DFT results

r2SCAN+rVV10 run on Pd5Hg8Te2 (#115) finished: volume = 22.1 Å³/atom
rVV10 run on Zr2Pt2Se7Te (P3m1), +1.5% uniaxial strain along [1-100] finished: volume = 24.8 Å³/atom
r²SCAN run on Na3LiZn2Si2S8 (P-4) finished: volume = 21.8 Å³/atom
MACE-MPA-0 (machine-learned potential) run on V2WSi2 (#127) finished: volume = 13.4 Å³/atom
r²SCAN run on Pb2Te3O8 (#63) finished: volume = 17.0 Å³/atom [measured: volume 16.76 Å³/atom (293 K, diffraction)]
HSE06 run on HfPd5 (#65) finished: volume = 15.6 Å³/atom
r2SCAN+D4 run on fcc calcium finished: volume = 42.7 Å³/atom [measured: volume 43.93 Å³/atom (298 K, diffraction)]
GFN1-xTB (tight binding) run on 2H-tungsten disulfide, at 1.5 GPa finished: volume = 16.7 Å³/atom [measured: WS2 (P63/mmc) at ambient pressure: volume 17.68 Å³/atom (diffraction)]
r²SCAN run on Sc2HfAl6 (#191) finished: volume = 17.9 Å³/atom
r2SCAN+rVV10 run on Sn4As2Se (#12) finished: volume = 25.6 Å³/atom
r²SCAN run on scandium tellurite (#14) finished: volume = 15.2 Å³/atom [measured: volume 14.97 Å³/atom (298 K, diffraction)]
MACE-MPA-0 (machine-learned potential) run on Fe3Pt4Ni (I4/mmm) finished: volume = 14.0 Å³/atom